First-principles data

CsTl2GaF6 (space group R-3m, rhombohedral) by r2SCAN shifted to the HSE06 gap → n(E ⊥ c) at 589 nm 1.66, refractive index for 589 nm light polarised parallel to the c-axis 1.65
ML SnS supported on Sb(0001) by r2SCAN+rVV10 → unrelaxed work of adhesion 0.338 J/m^2, monolayer–substrate separation 3.194 Å, contact work function 4.245 eV, vacuum-level shift ΔE_vac upon sheet adsorption -0.089 eV
GaN by r2SCAN+rVV10 → formation energy per atom -0.7 eV atom⁻¹ [measured: formation enthalpy = -130 kJ/mol (a quantity whose measured values have been debated)]
ZrZnGa2 (space group P4/mmm, tetragonal), under 1.5 GPa by GGA-PBEsol (remark: without LO-TO splitting) → maximum zone-center phonon frequency (no LO-TO splitting) 249 1/cm
Ca2NiCu (space group Amm2, orthorhombic) by r2SCAN meta-GGA → Cu quadrupolar coupling constant C_Q (absolute value) 15.7 MHz, highest zero-field quadrupole resonance frequency of the Cu nuclei 8.93 MHz
ScInPbCl6 (space group P312, trigonal), ε_[0001] = +1.5%, uniaxial by WC → theoretical energy gap 3.1 eV
Tl2CuBrCl3 (space group Immm, orthorhombic) by r2SCAN+rVV10 → volume per atom 27 Å³/atom
monoclinic InTaO4, native In interstitial, growth conditions giving the lowest defect formation energy by r2SCAN with HSE06 band edges (remark: further charges may be stable) → formation energy at the VBM for charge state +3 -6.24 eV, formation energy at the VBM for charge state +2 -2.12 eV
CaGa2Ge2O8 (space group C2/c) by HSE06 hybrid DFT → theoretical minimum direct band gap 5.05 eV
TaAlC2 (space group I-42d, tetragonal) by r2SCAN meta-GGA → formation energy per atom -0.1 eV atom⁻¹
Pt8In (space group I4/mmm) by vdW-DF-C09 → theoretical energy gap 0.0 eV
chalcopyrite ZnSiP2, P(2p) photoemission peak, reference: CoP, in space group 62 by r2SCAN meta-GGA → binding energy E_B (E_VBM = 0) 128.05 eV, chemical shift of the core level -1.45 eV, initial-state term of the binding energy shift ΔE_B -2.07 eV, relaxation contribution to the binding energy shift 0.62 eV
cubic LaMg2(100) on tetragonal Cu2ZnSiTe4(001) by r2SCAN+rVV10 with HSE06 band edges (remark: this method failed a lab check: a barrier's change between two metals on one substrate) → Schottky barrier Φ_n 0.52 eV, Schottky barrier Φ_p 0.35 eV
ordered Ta0.75Nb0.25AsO (space group P1, triclinic) by HSE06 hybrid DFT → volume per atom 15 Å³/atom
TiTa2NbCo8 (space group Pmm2, orthorhombic), neutral Co antisite on the Ta site (next to 12 Co, 2 Nb and 2 Ta), 24 atoms per supercell by GGA-PBEsol → electronic density of states near the Fermi level (within about 0.4 eV) 1.444 states/eV per atom, spin polarization around the Fermi energy -17.12 %, cell spin magnetic moment 6.832 Bohr magnetons, highest spin magnetic moment among all atomic sites 0.973 Bohr magnetons
(110) BaB6 surface (space group Pm-3m, cubic), terminated by half a plane of BaB2 over 2 B by r2SCAN meta-GGA → E_vac − E_F 3.2 eV [measured: BaB6 (Pm-3m): work function = 3.45 eV (thermionic emission)]